Calculated properties

Task: estimate the HSE06+SOC result for electrons in the conduction band of ScY2N3 (#164).
Answer: (PF/τ)_max (300 K) 9.6 ×10¹⁰ W/(m K² s), (PF/τ)_max (600 K) 26 ×10¹⁰ W/(m K² s) and (PF/τ)_max (900 K) 47 ×10¹⁰ W/(m K² s)

Q: What does an estimate of Ce³⁺'s light (r²SCAN+U ΔSCF and a learned potential's force constants) give for H-type La2Si2O7 (P-1)?
A: The estimated Stokes shift for trivalent cerium is 0.31 eV and the estimated PL linewidth of each Ce(III) doublet component at T = 300 K is 224 meV.

Q: What does rVV10 give for Sc2S2Se (#166)?
A: The single-crystal elastic constant C13 is 15.47 GPa, the single-crystal elastic constant C33 is 49.43 GPa, the single-crystal elastic constant C44 is 8.76 GPa and the ν_H is 0.284.

Task: estimate the HSE06 hybrid DFT result for HgP2 (#160).
Answer: electronic part of the relative permittivity (ε_el) 17.5, refractive index 4.18, birefringence δ 1.267, normal-incidence reflectance below the band gap 0.377 and electronic polarizability 13.8 Å³ per formula unit

Q: What does r²SCAN+rVV10 with HSE06 band edges give for the V_Cd defect in CdMg2Te3 (#9) (under the most favorable growth conditions for the defect)?
A: The defect formation energy at the valence band maximum (q = +2) is 1.47 eV, the defect formation energy at the valence band maximum (q = 0) is 2.50 eV, the defect formation energy at the valence band maximum (q = -1) is 2.81 eV and the defect formation energy at the valence band maximum (q = -2) is 4.17 eV.

Q: What does HSE06 hybrid DFT give for C5H10CuO6 (#4)?
A: The max. abs. magnetic moment per Cu atom (within atomic spheres) is 0.77 μ_B.

Task: estimate the r2SCAN meta-GGA result for a Mo2O3(01-12) slab (#167).
Answer: surface energy σ 1.86 J/m^2

Q: What does r²SCAN+U give for Ce2CsBr6 (#162)?
A: The E_hull is 27 meV atom⁻¹ and the calculated density is 3.57 g cm⁻³.

Task: estimate the DFT (PBEsol) result for Sn3Ge3Si2 (#156).
Answer: frequency of the lowest Γ-point optical mode (negative values denote imaginary frequencies) 36.19 cm-1

Task: estimate the r2SCAN meta-GGA result for BaSr2F8 (Cm).
Answer: total magnetic moment per atom 0.18 μ_B/atom

Q: What does r2SCAN meta-GGA give for SnGa3Y4 (#44) (remark: the magnetic order is undecided)?
A: The total magnetic moment per atom is 0.02 μ_B/atom.

Task: estimate the r²SCAN's bands with HSE06's correction to the gap (with spin-orbit coupling) result for CaSrGe (#62) (temperature: 300, carriers: electrons, doping: 19).
Answer: calculated E_gap with SO coupling 0.86 eV

Q: What does r²SCAN+U give for BaCuRuO5 (C2/c)?
A: The average Bader charge of Ba is 1.64 e, the average Bader charge of Cu is 1.15 e, the average Bader charge of Ru is 2.26 e and the average Bader charge of O is -1.01 e.

Q: What does BLYP give for AlB2-type WB2 (P6/mmm)?
A: The density of electronic states g(E) within roughly 0.2 eV on either side of the Fermi level is 0.475 states/eV per atom and the ⟨v_F⟩ is 7.224 10⁵ m/s.

Q: What does r2SCAN meta-GGA give for CaAu10Bi (Pmmm)?
A: The D(E_F) with spin-orbit interaction is 0.40 per eV per atom.

Task: estimate the r2SCAN meta-GGA result for HfCoBN (P4/nmm).
Answer: volume per atom 9.9 Å3/atom

Q: What does r2SCAN meta-GGA give for Al12Ta (#204)?
A: The average QTAIM atomic volume of Ta is 26.6 Å^3 and the average QTAIM atomic volume of Al is 16.2 Å^3.

Task: estimate the r2SCAN meta-GGA result for the (11-20) surface of rhombohedral Ni3Se2 (R32) (ending in Ni over 2 Ni).
Answer: workfunction 4.38 eV

Q: What does r2SCAN meta-GGA give for ZnGaAl2 (P63/mmc)?
A: The average Bader charge of Zn is -0.45 e, the average Bader charge of Ga is -0.55 e and the average Bader charge of Al is 0.50 e.

Task: estimate the r²SCAN shifted to the HSE06 gap result for NaBC4N4 (#227).
Answer: refractive index extrapolated to infinite wavelength 1.45, electronic part of the relative permittivity (ε_el) 2.11, index of refraction at 589 nm 1.47, Abbe number V_d 46, direct absorption edge (α = 1 μm⁻¹) 8.22 eV and calculated excess of the optical onset over the energy gap 0.01 eV

Q: What does GAM give for Mn substituting for Cr in RbCdCrCl6 (P312) (1 in 6)?
A: The total magnetic moment per cell is 19 μ_B and the maximum atom-resolved spin moment is 3.941 μ_B.

Q: What does r2SCAN meta-GGA give for Ga3Sc5Y (#193)?
A: The magnetic Curie temperature is 159 K, the mean-field transition temperature T_MF is 237 K, the Θ_CW is 237 K and the spin wave (SW) bandwidth W_SW is 181 meV.

Q: What does DFT (PBEsol) give for the neutral V_O defect (site 2 of 6) in CsP2H3O6 (#2) (24-atom cell, μ_i = μ_i(pure element))?
A: The defect formation enthalpy ΔH_f is 3.76 eV.

Task: estimate the HSE06 hybrid DFT result for the Nb_Zr–C_O pair in monoclinic ZrO2 (#14) (remark: the host may rearrange around C_O–Nb_Zr(+5); C_O–Nb_Zr(+5) may not be converged).
Answer: spin magnetic moment in the +5 charge state 0 μ_B